Computed values

Within r2SCAN+DMFT at 600 K with U = 5 eV and a fixed double counting, paramagnetic, Co3Ni4 (I4/mmm) (u: 5.0, double counting: fixed, bands: r2scan, kelvin: 600) is found to have an energy gap from paramagnetic DMFT of 0.0 eV, a maximum persistent local magnetic moment along one axis in the paramagnetic state (DMFT) of 0.81 μB and a maximum DMFT instantaneous local moment √⟨m_z²⟩ of 1.60 μB.
Within r2SCAN+rVV10 with HSE06 band edges, tetragonal HgCdTe₂(100) [zincblende (110)] contacted by cubic YZn(100) (remark: this method failed a lab check: a barrier's change between two metals on one substrate) is found to have a φBn of -0.43 eV and a φBp of 0.87 eV.
the rhombohedral CrGeTe₃(0001)/cubic Cs₂PtCl₆(111) heterointerface was studied in r2SCAN+rVV10 with HSE06 band edges, where its valence band discontinuity ΔEv (positive if higher in CrGeTe₃) equals 2.28 eV.
MgCrIrS₄ (Imma) was studied in HSE06, where its theoretical smallest direct band-gap energy Eg,dir equals 2.17 eV and its theoretical band-gap energy (incl. SOC) equals 1.93 eV.
C₁₃H₄F₅N (P1̄) was studied in r2SCAN+rVV10, where its average QTAIM charge of C equals 0.32 e, its average QTAIM charge of H equals 0.11 e, its average QTAIM charge of N equals -1.26 e and its average QTAIM charge of F equals -0.67 e.
Within r2SCAN+rVV10 with HSE06 band edges, a WSi₂N₄/phosphorene van der Waals heterostructure (remark: this method failed a lab check: barrier for holes) is found to have a valence band discontinuity ΔEv (positive if higher in phosphorene) of 0.325 eV.
Within r2SCAN, Nb₅Ga₂Ge (I4/mcm) is found to have a zz component of the Ga electric-field-gradient tensor in its principal axis system of 4.59 ×10²¹ V/m², a Ga quadrupolar asymmetry parameter ηQ of 0.03, an unsigned quadrupole coupling constant (QCC) of Ga of 19.0 MHz, a Ga NQR frequency ν_NQR (highest line) of 9.49 MHz, a zz component of the Ge electric-field-gradient tensor in its principal axis system of 10.3 ×10²¹ V/m² and a Ge quadrupolar asymmetry parameter ηQ of 0.00.
delta-GaSe (P63mc) was studied in GW (G₀W₀@r2SCAN), where its theoretical VBM–CBM gap equals 2.21 eV. Experimentally, GaSe (P63mc) has a band gap of 3.5 eV (film, 1 layer, 77 K, scanning tunnelling spectroscopy).
AgPN2 (I-42d) was studied in r2SCAN, where its largest thickness-shear coupling k² equals 0.5 %, its highest transverse thin-film piezoelectric coefficient e31,f equals 0.24 C/m² and its maximum thin-film energy harvesting figure of merit equals 0.58 GPa.
RbBiCr₂O₈ (Pnna) was studied in r2SCAN, where its energy above the convex hull equals 0.0 meV per atom, its crystal binding energy relative to isolated atoms equals 4.58 eV/atom, its volumetric mass density equals 4.66 g/cm³ and its energy of formation including the spin-orbit interaction equals -1.812 eV/atom.
AgZn₂InTe₄ (I4̄2m) was studied in r2SCAN+rVV10, where its elastic shear modulus equals 18 GPa and its tensile modulus equals 49 GPa.
a-As₅₀Te₄₀Se₁₀ (at.%) was studied in r2SCAN+rVV10 (remark: a learned potential made the glass; this method failed its lab check; its conductivities tend to be low), where its κAF(100 K) equals 0.129 W/mK, its κAF(150 K) equals 0.135 W/mK, its κAF(200 K) equals 0.137 W/mK, its κAF(250 K) equals 0.138 W/mK, its κAF(400 K) equals 0.139 W/mK and its κAF(500 K) equals 0.139 W/mK.
Within HSE06, Nb₂CTeSe (P3m1) is found to have a theoretical band-gap energy (incl. SOC) of 0.00 eV.
Within GW (G₀W₀@r2SCAN), Zn₃Ti₂O₇ (Cmc2₁) is found to have a theoretical smallest direct band-gap energy Eg,dir of 4.57 eV, a quasiparticle weight at the conduction band minimum of 0.73, a theoretical band-gap energy (incl. SOC) of 4.50 eV and a theoretical minimum direct band gap with spin-orbit coupling of 4.57 eV.
Na₂TiSb₂S₆ (C2/m) was studied in r2SCAN shifted to the HSE06 gap, where its zero-frequency electronic refractive index equals 3.56, its high-frequency dielectric constant equals 12.7, its optical birefringence (λ → ∞) equals 1.440, its optical birefringence at 589 nm equals 1.230 and its E_onset (direct absorption, α = 1/μm) equals 1.13 eV.
amorphous Ag20Ge12Si11S57 was studied in r2SCAN+rVV10 (remark: a learned potential made the glass; this method failed its lab check; its conductivities tend to be low), where its κAF(600 K) equals 0.232 W/mK.
Ba3Nb on amorphous ZrO2 was studied in r2SCAN (remark: a learned potential made the glass), where its work function Φ of the detached electrode equals 2.410 eV.
Within r2SCAN, Y₂Co₅As₂ (P4/mmm) (remark: doubtful) is found to have a cell volume per atom of 15.4 A^3/atom.
Within Boltzmann equation in PET-MAD, on a structure that the potential relaxed and DFT didn't, GaGeTe (R3̄m) (temperature: 300, grain: 50) is found to have a direction-averaged lattice thermal conductivity at 300 K from the phonon BTE with a machine-learning interatomic potential of 16.03 W/mK, a lattice thermal conductivity (LTC) along the highest-LTC direction, MLFF-based BTE, 300 K of 22.80 W/mK, a lowest directional lattice thermal conductivity at 300 K from the Boltzmann transport equation with a machine-learning interatomic potential of 2.49 W/mK, a ratio of κL along the most conductive direction to that along the least conductive at 300 K (Boltzmann transport, ML interatomic potential) of 9.14, an orientation-averaged phonon thermal conductivity at 300 K excluding phonon-isotope scattering (BTE with MLIP force constants) of 17.02 W/mK and a MLIP-BTE average phonon linewidth normalized by frequency at 300 K of 0.55 %.
Ba3Sc2IrO9 (P-3m1) was studied in r2SCAN, where its bulk modulus K equals 139 GPa.
CrTi₃Te₆ (R3̄) was studied in r2SCAN + SOC, where its orbital magnetic moment of chromium with spins along the a axis equals 0.034 μB.
Mn₄Co₂Bi (Cmcm) was studied in r2SCAN with spin-orbit coupling in second variation, where its r2SCAN orbital moment on the atom with the largest magnetic moment equals 0.071 μB.
Within r2SCAN+rVV10, In₂AlAs₃ (I4̄m2) is found to have a dE_g/dP of 93.2 meV/GPa, a theoretical volume deformation potential of the band gap aV of -6.12 eV, a theoretical V(∂Eg^dir/∂V) of -6.12 eV and a hydrostatic bulk modulus of 65.7 GPa.
Within r2SCAN, Pd3ZnSb8 (R-3) is found to have a bare Drude plasma energy of 3.87 eV, a lowest-energy plasmon of 15.72 eV, a percentage of solar radiation absorbed by an opaque slab of 37 %, a luminous transmittance of a 10 nm thick film of 13 %, a width of the energy range where the principal components of Re ε differ in sign of 0.00 eV and an absorptive part ε2 of the interband dielectric function averaged from 800 to 2500 nm of 41.